DFT results

Au (Im-3m, no. 229) by PBEsol → bulk modulus K 175 GPa; vs experiment: Au (Fm-3m): bulk modulus 167 GPa
Be5 Pd1 (F-43m, no. 216) by LDA → bulk modulus K 163 GPa
As1 Li2 P1 Zn2 (P-4m2, no. 115), superlattice period 1 + 1 by PET-MAD-S 1.6+D3(BJ) (machine-learned potential) → bulk modulus K 65 GPa
Ga1 In1 P2 (P3m1, no. 156) by PBEsol → bulk modulus K 73 GPa
Sc4Cu3Au (Im-3m) by PET-MAD-S 1.6 (machine-learned potential) → bulk modulus K 86 GPa
Cd2 Cl1 P3 (C2/c, no. 15) by r2SCAN → bulk modulus K 49 GPa
B2 AuZn by PBEsol → bulk modulus K 143 GPa; vs experiment: bulk modulus 122 GPa (neutron scattering in a pressure cell)
Re2Os2Pt (P63/mmc) by r2SCAN → bulk modulus K 379 GPa